Simulation summary

[DFT (r2SCAN)] Na₅AgGe₂S₇ (C2/c): constant-volume heat capacity (Cv, 50 K) = 117 J/(mol K), constant-volume heat capacity (Cv, 100 K) = 228 J/(mol K), constant-volume heat capacity (Cv, 200 K) = 316 J/(mol K), constant-volume heat capacity (Cv, 298 K) = 345 J/(mol K), constant-volume heat capacity (Cv, 600 K) = 366 J/(mol K), constant-volume heat capacity (Cv, 1000 K) = 372 J/(mol K)
[PBEsol+DMFT] TaW3NiSi7 (Pmm2): γ = 19.22 mJ/(mol K²)
[DFT (r2SCAN)] VW₂Ru₉ (P4/mmm): E_above_hull = 66 meV per atom, cohesive energy of the solid = 6.48 eV per atom, electronic DOS g(EF) = 0.90 per eV per atom, unrenormalised electronic heat capacity coefficient = 25.4 mJ/(mol K²), density = 13.25 g/cm³, E_form (SOC) = -0.035 eV per atom
[r²SCAN+rVV10] Sb₄Te₃ (R3̄m): E_above_hull = 2 meV per atom, cohesive energy of the solid = 2.76 eV per atom, electronic DOS g(EF) = 0.04 per eV per atom, unrenormalised electronic heat capacity coefficient = 0.63 mJ/(mol K²), density = 6.41 g/cm³, E_form (SOC) = -0.085 eV per atom
[DFT (r2SCAN)] Au₂Ga₂Se₃S (C2): vibrational entropy S_vib at T = 50 K = 66.4 J/(mol K), vibrational entropy S_vib at T = 100 K = 141.6 J/(mol K), vibrational entropy S_vib at T = 200 K = 251.2 J/(mol K), vibrational entropy S_vib at T = 298 K = 324.0 J/(mol K), vibrational entropy S_vib at T = 600 K = 459.2 J/(mol K), vibrational entropy S_vib at T = 1000 K = 560.0 J/(mol K)
[DFT (r2SCAN)] PtSbS (Pca2₁): E_above_hull = 37 meV per atom, cohesive energy of the solid = 4.18 eV per atom, electronic DOS g(EF) = 0.23 per eV per atom, unrenormalised electronic heat capacity coefficient = 1.62 mJ/(mol K²), density = 9.25 g/cm³, E_form (SOC) = -0.432 eV per atom; vs observed: PtSbS (P213): Sommerfeld coefficient 4.23 mJ/(mol K²) (from 2 to 4.5 K, from the heat capacity, on a polycrystal)
[DFT (r2SCAN)] LaMnCuP₂ (I4̄m2): E_above_hull = 0.0 meV per atom, cohesive energy of the solid = 4.53 eV per atom, electronic DOS g(EF) = 0.21 per eV per atom, unrenormalised electronic heat capacity coefficient = 2.45 mJ/(mol K²), density = 5.91 g/cm³
[PBEsol+DMFT] Sc₄CoCu₃ (P4/mmm), biaxially strained by -3.6% in the (001) plane: γ = 17.296 mJ/(mol K²)